First-principles data

| Crystal | Symmetry | Case | Method | Remark | Result | experiment |
|---|---|---|---|---|---|---|
| TaTe₄ | P4/ncc, tetragonal | at 300 K | r2SCAN+rVV10 | metallic, and in good metals electrons carry most of the heat; the lattice part leaves out scattering by electrons, so may be too high | a-axis lattice thermal conductivity 2.5 W m⁻¹ K⁻¹; b-axis lattice thermal conductivity 2.5 W m⁻¹ K⁻¹; lattice thermal conductivity along the c axis 6.0 W m⁻¹ K⁻¹ | - |
| FrI₂F | P4/mmm, tetragonal | - | r2SCAN+rVV10 | - | distance to the convex hull 22 meV per atom; volumetric mass density 5.34 g cm⁻³; formation energy with SOC -1.438 eV atom⁻¹ | - |
| delta′-NbN | - | -0.5% biaxial strain in the (11-20) plane | SCAN | - | volume 10.5 Å3/atom | unstrained NbN (P63/mmc): volume = 10.55 Å³/atom (diffraction) |
| RuRh₃ | P4/mmm, tetragonal | - | r2SCAN | - | occupation n_4d per Ru atom 7.1; centre of gravity of the occupied Ru 4d states with respect to the Fermi energy -3.17 eV; occupation n_4d per Rh atom 8.1; centre of gravity of the occupied Rh 4d states with respect to the Fermi energy -3.15 eV | - |